* β-acetonitrile (C2H3N) in Cmc21: r2SCAN+D3(BJ) computed band gap 6.8 eV
* Ba2OPo in P4/nmm: DFT-PBEsol lowest zone-center optical phonon frequency (negative if imaginary) 32.91 cm^-1, orientationally averaged electronic relative permittivity ε_r,∞ 6.146, isotropically averaged refractive index n(λ → ∞) 2.479
* cubic ZrN: r2SCAN+D4 elastic stiffness c33 566 GPa, elastic stiffness c44 127 GPa, elastic stiffness c66 127 GPa [measured: C44 138 GPa (295 K, neutron scattering)]
* SmFe2Si2 in I4/mmm, (103)-oriented surface, nonmagnetic calculation: DFT-PBEsol surface energy per unit area 2.0 J/m2
* Hf2SSe3, As substituting for S in a sheet, 12.5% As: DFT-r2SCAN computed largest energy gap near the Fermi level 1.002 eV, computed energy gap between occupied and unoccupied states 0.000 eV
* BaSr2Zn3O6 in C2: DFT-r2SCAN static relative permittivity 12
* Ti2TaSn in Cmcm: DFT-r2SCAN color coordinate L* 76, CIELAB a* 0.00, b* (CIELAB color) 4, chroma in the CIE L*a*b* colour space 4
* B19 WIr in Pmma: DFT-r2SCAN DOS at E_F with SOC 0.58 per eV per atom, atomization energy per atom with SOC 7.29 eV/atom
* Sc2AgAu2Zn3 in P-4m2: DFT-r2SCAN Sc-site V_zz -0.53 ×10²¹ V/m², quadrupole asymmetry parameter for scandium 0.71, magnitude of the Sc quadrupole coupling constant 2.81 MHz, maximum scandium nuclear quadrupole resonance (NQR) frequency 0.570 MHz
* SrVO2(PO4) in P21/c: DFT-r2SCAN E_hull 0.0 meV atom⁻¹, atomisation energy per atom 5.81 eV/atom, density 3.86 g/cm³
* In3Al2GaSb6 in C2/m: BLYP formation energy 0.0 eV/atom
* Mg3ZnAl in C2/m: DFT-r2SCAN second-order elastic constant C11 73.2 GPa, second-order elastic constant C12 32.2 GPa, second-order elastic constant C13 45.9 GPa, second-order elastic constant C22 99.3 GPa, second-order elastic constant C23 26.1 GPa, second-order elastic constant C33 69.8 GPa
* AgBiO2 in P21/m, positive charge carriers (holes): r2SCAN + SOC peak relaxation-time-normalized power factor at 300 K 18 ×10¹⁰ W/(m K² s), peak relaxation-time-normalized power factor at 600 K 44 ×10¹⁰ W/(m K² s), peak relaxation-time-normalized power factor at 900 K 60 ×10¹⁰ W/(m K² s)
* Sc(TeO3)F in Pnna, v_O, 8e site (0.06, 0.55, 0.59): DFT-HSE06 (0/2+) charge transition level above the VBM 2.30 eV, (0/2+) charge transition level below the CBM 2.29 eV, (2−/0) charge transition level above the VBM 3.41 eV, (2−/0) charge transition level below the CBM 1.18 eV
* La2Pd2Si3 in Cmcm: DFT-r2SCAN volume 20 A^3/atom
* Mg2SeTe in P3m1: DFT-r2SCAN lowest zone-center optical phonon frequency (negative if imaginary) 50.97 cm^-1, orientationally averaged electronic relative permittivity ε_r,∞ 4.659, isotropically averaged refractive index n(λ → ∞) 2.158, optical anisotropy Δn (n_e − n_o) 0.024
* SrSc2(SeO3)4 in P-1: DFT-r2SCAN E_hull 2 meV atom⁻¹, atomisation energy per atom 4.82 eV/atom, density 3.95 g/cm³
* Zr3GeO8 in I-42m, Fe_Ge, 1-in-4 replacement: DFT-HSE06 computed largest energy gap near the Fermi level 2.213 eV, computed energy gap between occupied and unoccupied states 2.213 eV, total magnetic moment per cell 4 Bohr magnetons, maximum site-projected spin moment 3.341 Bohr magnetons
* La2Mg4RuPd in Amm2: DFT-r2SCAN K_0 52 GPa
* La8Ag2Al in C2/m: DFT-r2SCAN n(Al 3p) per atom summed over filled states 2.0, mean energy of the filled aluminum 3p states measured from the Fermi level -1.41 eV
* BaBiBO4 in C2/m: DFT-r2SCAN lowest zone-center optical phonon frequency (negative if imaginary) 47.53 cm^-1, orientationally averaged electronic relative permittivity ε_r,∞ 3.812, isotropically averaged refractive index n(λ → ∞) 1.952
* V4CoNi3Si4 in Pmm2, pressurized to 6 GPa: DFT-r2SCAN longest V bond length in the first coordination shell 2.958 Å, volumetric strain -2.985 %
* KLiTe in P4/nmm, conduction electrons: HSE06 + SOC thermopower at 900 K for a doping level of 1e+18 cm⁻³ -468 uV/K, thermopower at 900 K for a doping level of 1e+19 cm⁻³ -275 uV/K, thermopower at 900 K for a doping level of 1e+20 cm⁻³ -117 uV/K
* MgNiSi2 in P21/m, isolated P solute atom: DFT-r2SCAN solution energy of P -0.80 eV, solution enthalpy ΔH_sol of P at the solid solubility limit 0.85 eV, V(cell with one P solute) − V(pristine cell) -2.8 Å3
* La6Al11TaO28 in C2: DFT-r2SCAN K_0 143 GPa
* BaPtGeO6 in P312, 600 K: DFT-r2SCAN cubic anharmonic force as a percentage of the harmonic force at classical thermal displacements 21, percent 4-phonon contribution to τ⁻¹ of heat-carrying phonons 13, percentage of κ_lat carried by phonon coherences 11
* Be(H2PO2)2 in P41212, H_i: r2SCAN+rVV10 with HSE06 band edges ZPL for capture of a valence-band hole (initial charge state -1) 4.35 eV, Franck–Condon relaxation energy on hole trapping by the -1 charge state 1.18 eV, mean phonon energy ħω for hole capture at q = -1 115 meV, classical hole capture barrier (q = -1) 2.12 eV, luminescence peak if a centre of charge -1 captures a hole radiatively 3.16 eV, spectral width of the emission at T = 300 K (h⁺ capture, initial q = -1) 0.88 eV
* orthorhombic gold(III) oxide (010) grown on orthorhombic iron diselenide (001): r2SCAN+rVV10 work of separation per unit area 1.93 J/m2, minimum interfacial distance 1.77 Å, interface dipole potential 1.45 eV
* BaCa2MoN4 in Pbca: DFT-r2SCAN E_hull 0.0 meV atom⁻¹, atomisation energy per atom 5.07 eV/atom, density 4.43 g/cm³
* CaGeF6 in R-3, 300 K: DFT-r2SCAN cubic anharmonic force as a percentage of the harmonic force at classical thermal displacements 17, percent 4-phonon contribution to τ⁻¹ of heat-carrying phonons 34, percentage of κ_lat carried by phonon coherences 22
* TaIr3O8 in R-3: SevenNet-0 (machine-learned potential) (remark: without LO-TO splitting) highest optical phonon frequency at Γ 728 cm^-1
* LaAlGe in P63/mmc: DFT-r2SCAN volume 24 A^3/atom [measured: LaAlGe (I41md): volume 23.23 Å³/atom (diffraction)]